When Ni2AgCuIn2 (P3m1) (biaxially strained by -1% in the (11-20) plane) is calculated with PBEsol, the lowest q = 0 optical phonon frequency ν_opt (minus sign if imaginary) is 76.93 cm^-1. When Cr2Pt3 (I4/mmm) (on the lattice of V2Pt3) is calculated with PET-OMat-S (machine-learned potential), the lowest q = 0 optical phonon frequency ν_opt (minus sign if imaginary) is 60.35 cm^-1. When ordered In0.4Ga0.6As0.8Sb0.2 (R3m) (biaxially strained by +1% in the (0001) plane) is calculated with PET-OMAD-S (machine-learned potential), the lowest q = 0 optical phonon frequency ν_opt (minus sign if imaginary) is 30.15 cm^-1. We ran GFN1-xTB (tight binding) on Ga4BP5 (I-4) and found that its lowest q = 0 optical phonon frequency ν_opt (minus sign if imaginary) is 99.35 cm^-1. We ran r²SCAN on ordered CaS0.5Te0.5 (P4/mmm) and found that its lowest q = 0 optical phonon frequency ν_opt (minus sign if imaginary) is 68.74 cm^-1. When ordered GeS0.25Te0.75 (R3m) is calculated with PBEsol, the lowest q = 0 optical phonon frequency ν_opt (minus sign if imaginary) is 47.18 cm^-1. We ran MACE-MPA-0 (machine-learned potential) on Ti4IrCu3 (P4mm) and found that its lowest q = 0 optical phonon frequency ν_opt (minus sign if imaginary) is 37.66 cm^-1. We ran r²SCAN on B2 RhAl (+2% strain along the [110] axis, no transverse cell relaxation) and found that its lowest q = 0 optical phonon frequency ν_opt (minus sign if imaginary) is 262.9 cm^-1. We ran r²SCAN on MgLu2GeO6 (R3) (+1.2% biaxial strain in the (0001) plane) and found that its lowest q = 0 optical phonon frequency ν_opt (minus sign if imaginary) is 120.6 cm^-1, its orientationally averaged electronic relative permittivity εr,∞ is 3.871, its polarization-averaged long-wavelength refractive index is 1.967 and its extraordinary minus ordinary refractive index is -0.050. When CsBaBr3 (Pnma) is calculated with r²SCAN, the lowest q = 0 optical phonon frequency ν_opt (minus sign if imaginary) is 18.19 cm^-1. When CrFeB2 (Amm2) is calculated with HSE06 (remark: doubtful), the lowest q = 0 optical phonon frequency ν_opt (minus sign if imaginary) is 216.3 cm^-1. When Sn2SeTe (R-3m) is calculated with r²SCAN, the lowest q = 0 optical phonon frequency ν_opt (minus sign if imaginary) is -53.65 cm^-1. When CuAu-ordered Ga0.5Al0.5N (under 12 GPa pressure) is calculated with r²SCAN, the lowest q = 0 optical phonon frequency ν_opt (minus sign if imaginary) is 272.5 cm^-1, the directionally averaged lattice thermal conductivity κL at 300 K is 198.8 W/(m·K), the κL perpendicular to c at 300 K is 218.2 W/(m·K) and the isotopically pure lattice thermal conductivity κ_pure at 300 K, averaged over x, y and z is 220.2 W/(m·K). We ran PBEsol on Ca3Sn2PbSe6 (C2/m) and found that its lowest q = 0 optical phonon frequency ν_opt (minus sign if imaginary) is 45.80 cm^-1. We ran r²SCAN on HfGeO4 (I4_1/a) (biaxially strained by +1.2% in the (001) plane) and found that its lowest q = 0 optical phonon frequency ν_opt (minus sign if imaginary) is 141.3 cm^-1, its orientationally averaged electronic relative permittivity εr,∞ is 4.370, its polarization-averaged long-wavelength refractive index is 2.090 and its extraordinary minus ordinary refractive index is -0.067. When WC-type NbN (+2.4% shear deformation between [11-20] and [0001]) is calculated with PBEsol, the lowest q = 0 optical phonon frequency ν_opt (minus sign if imaginary) is 503.1 cm^-1. We ran HSE06 on AcSCl (F-43m) (biaxially strained by -0.5% in the (111) plane) and found that its lowest q = 0 optical phonon frequency ν_opt (minus sign if imaginary) is 150.9 cm^-1. We ran r²SCAN on zircon-type HfSiO4 (biaxially strained by -3% in the (001) plane) and found that its lowest q = 0 optical phonon frequency ν_opt (minus sign if imaginary) is 100.0 cm^-1, its directionally averaged lattice thermal conductivity κL at 300 K is 20.19 W/(m·K), its κL perpendicular to c at 300 K is 20.32 W/(m·K), its lattice thermal conductivity parallel to c (300 K) is 19.93 W/(m·K) and its isotopically pure lattice thermal conductivity κ_pure at 300 K, averaged over x, y and z is 20.32 W/(m·K). When unstrained HfSiO4 (I41/amd) is measured, the thermal conductivity is 13.3 W/(m K) (polycrystal, 97.6% dense, 303 K, laser flash and hot disk). We ran r²SCAN on In3BPSb3 (R3m) (fixed In3BAsSb3 cell) and found that its lowest q = 0 optical phonon frequency ν_opt (minus sign if imaginary) is 32.23 cm^-1. When stibnite (Sb2S3) (uniaxial strain ε = +1% along [001]) is calculated with rVV10, the lowest q = 0 optical phonon frequency ν_opt (minus sign if imaginary) is 19.83 cm^-1. When InGa3PSb3 (P3m1) (-1% uniaxial strain along [1-100]) is calculated with PET-OMAD-S (machine-learned potential), the lowest q = 0 optical phonon frequency ν_opt (minus sign if imaginary) is 28.47 cm^-1. When HfTiMnPd (P4mm) is calculated with HSE06, the lowest q = 0 optical phonon frequency ν_opt (minus sign if imaginary) is 116.8 cm^-1. When dolomite-type BaB2SnO6 is calculated with PBEsol, the lowest q = 0 optical phonon frequency ν_opt (minus sign if imaginary) is 89.58 cm^-1, the orientationally averaged electronic relative permittivity εr,∞ is 3.304, the polarization-averaged long-wavelength refractive index is 1.818 and the extraordinary minus ordinary refractive index is -0.124. When Pd10CoNi (I4/mmm) is calculated with r²SCAN, the lowest q = 0 optical phonon frequency ν_opt (minus sign if imaginary) is 69.69 cm^-1.